Calculated properties

crystal  symmetry  method  remark  incompressibility [GPa]  observed
orthorhombic Cu$_{3}$PSeS$_{3}$  Pmn2$_{1}$, No. 31  r2SCAN+rVV10  -  87  -
tetragonal Sn$_{2}$AuLi$_{2}$  I4$_{1}$/amd, No. 141  r²SCAN  -  55  -
cubic RhV  Pm$\bar{3}$m, No. 221  HSE06  doubtful: the cell is unstable against strain in DFT  184  -
cubic ZrB$_{12}$  Fm$\bar{3}$m, No. 225  LDA  -  251  bulk modulus = 234 GPa (from elastic constants measured at low temperature)
cubic Re$_{2}$Cd$_{2}$O$_{7}$  Fd$\bar{3}$m, No. 227  r²SCAN  -  178  -
hexagonal AuSc$_{4}$C$_{2}$S  P$\bar{6}$m2, No. 187  r²SCAN  -  121  -
tetragonal In$_{2}$Ir$_{4}$EuGe$_{4}$  I$\bar{4}$2m, No. 121  r²SCAN  -  149  -
monoclinic Au$_{6}$Pd$_{3}$Mn$_{2}$  C2/m, No. 12  r²SCAN  -  153  -
orthorhombic LaAsS  Pnma, No. 62  r²SCAN  -  76  -
tetragonal Tl$_{5}$Se$_{2}$I  I4/mcm, No. 140  r2SCAN+rVV10  -  25  -
trigonal InZnCsCl$_{6}$  P312, No. 149  r²SCAN  -  20  -
CsPbBO3  P213  r²SCAN  -  17  -